Simulation summary

ZnAu2Sn (space group Fm-3m) | DFT (r2SCAN) | D(E) averaged from about 0.2 eV below to about 0.2 eV above EF: 0.373 states/eV per atom | mean Fermi velocity ⟨vF⟩: 12.01 10⁵ m/s | direction-averaged Drude plasma frequency: 8.679 eV | direction-averaged ρλ: 8.062 10⁻¹⁶ Ω m²
Al2IrO6 (space group P321) | DFT (r2SCAN) | formation enthalpy: -2.1 eV/atom
BiPd12Sc3 (space group P4/mmm) | DFT (r2SCAN) | nearest-neighbour Sc–Pd distance: 2.77 Å | smallest palladium–palladium separation d_min: 2.79 Å | nearest-neighbour Pd–Bi distance: 2.83 Å
Ba3CaRh2O9 (space group C2/c) | DFT (r2SCAN) | Vzz(Ca): 0.25 ×10²¹ V/m² | quadrupole asymmetry parameter for calcium: 0.86 | magnitude of CQ(Ca): 0.247 MHz | highest NQR transition frequency for Ca: 0.049 MHz | Vzz(Rh): 4.09 ×10²¹ V/m² | quadrupole asymmetry parameter for rhodium: 0.32
AsBa2Ge2In2 (space group C2/m) | DFT (r2SCAN) | formation enthalpy: -0.6 eV/atom
Rb5LiO2Se (space group P4/mmm) | r2SCAN+rVV10 | ab-plane effective electron mass: 0.47 m₀ | conduction-band effective mass along c: 0.40 m₀
Ca3Pd2Pt (space group Cmmm) | DFT (r2SCAN) (remark: metallic, and in good metals electrons carry most of the heat) | ratio of bulk modulus to shear modulus: 2.76 | vl: 3.80 km s⁻¹ | S-wave velocity VS: 1.88 km s⁻¹ | Debye sound velocity vD: 2.11 km s⁻¹ | Debye temp.: 226 K | minimum lattice thermal conductivity: 0.55 W/(m K)
ReSiZr (space group P-62m) | DFT (r2SCAN) | formation enthalpy: -0.8 eV/atom
ruthenium (0001)/strontium molybdate (001) interface | r2SCAN+rVV10 (remark: this method failed a lab check: a work of adhesion's change between two substrates) | work of interfacial separation per unit area: 1.00 J m⁻² | work of adhesion (capped at twice the metal surface energy): 1.00 J m⁻² | Young–Dupré contact angle: 134 degrees
B2CuRh3 (space group C2/m) | DFT (r2SCAN) | reflectivity for light of wavelength 450 nm: 48 % | reflectivity for light of wavelength 550 nm: 55 % | reflectivity for light of wavelength 633 nm: 58 % | reflectivity for light of wavelength 650 nm: 58 %
Sm3IrIn5 (space group P-62m) | DFT (r2SCAN) | formation enthalpy: -0.7 eV/atom
Ba4Te3Se (space group Pmmm) | r2SCAN+rVV10 | mean on-site interatomic force constant (IFC) for Ba: 61 N/m | mean on-site interatomic force constant (IFC) for Te: 60 N/m | mean on-site interatomic force constant (IFC) for Se: 44 N/m
ordered GaP0.6As0.4 (space group Cm), pressurized to 2 GPa | hybrid DFT (HSE06) | computed minimum direct band gap: 2.423 eV; vs measured: GaP0.6As0.4 (alloy, F-43m): smallest direct gap 2.16 eV (polycrystal, 1e+17 carriers per cm³, 300 K, electroreflectance)
Mg2Se4TeZn3 (space group R3m), uniaxial [1-100] strain of -1.2% | hybrid DFT (HSE06) | lowest optical phonon frequency at Γ (imaginary shown as negative): 28.64 1/cm
AgCrSe2 (space group P-3m1) | DFT (r2SCAN) | net magnetic moment μ: 0.8 Bohr magnetons per atom; vs measured: AgCrSe2 (hexagonal delafossite-type, polar R3m): saturation moment per atom 0.7 μB (single crystal, in a saturating field, pulsed-field magnetization)
Bi2FeO6Sr (space group R3) | r2SCAN+U | C15: 4.5 GPa
NaS2Tl (space group R3m) | hybrid DFT (HSE06) | computed minimum direct band gap: 1.537 eV
Ba4O9Ta2 (space group P-3c1) | DFT (r2SCAN) | average Bader volume per Ba atom: 24.6 Å3 | average Bader volume per Ta atom: 9.6 Å3 | average Bader volume per O atom: 15.7 Å3
Ba2Bi2O5 (space group P4/mmm), holes | r2SCAN + SOC (remark: The undoped crystal's own electrons and holes change the coefficient by 10 μV/K or more up to 10²⁰ per cm³ at 300 K, up to 10²⁰ at 600 K and up to 10²⁰ at 900 K, and the second set's often at heavier doping and lower temperature too. Those values, of which some even have their sign reversed, hang on the overlap, and on giving electrons and holes the same relaxation time. r2SCAN can close a real gap. HSE06 gives these bands no gap) | thermoelectric power at 900 K and a carrier density of 1e+18 cm⁻³: -33 uV/K | thermoelectric power at 900 K and a carrier density of 1e+19 cm⁻³: -33 uV/K | thermoelectric power at 900 K and a carrier density of 1e+20 cm⁻³: -27 uV/K | thermoelectric power at 900 K and a carrier density of 1e+21 cm⁻³: 31 uV/K
BaYCuTe2Se (space group Cmcm), Te on Se's site, in the growth that favours it most | r2SCAN+rVV10 with HSE06 band edges | formation energy (EF = Eg/2): 0.08 eV
Y4.5Zr1.5FeSb2 (space group P-62m), random-alloy phase | r2SCAN+rVV10 | cell volume per atom: 26 Å³ per atom
AuMgZr2 (space group P4mm) | DFT (r2SCAN) | real part ε1 of the complex permittivity for 633 nm light: -6.9 | absorptive part ε2 of the complex permittivity for 633 nm light: 26
O18Ru7Sr2 (space group P-1) | DFT (r2SCAN) (remark: may be too low, without LO-TO splitting) | largest phonon frequency in the Brillouin zone: 769 1/cm
Cl3CsNa2 (space group P-3m1) | PBEsol0 (remark: without LO-TO splitting) | maximum zone-center phonon frequency (no LO-TO splitting): 217 1/cm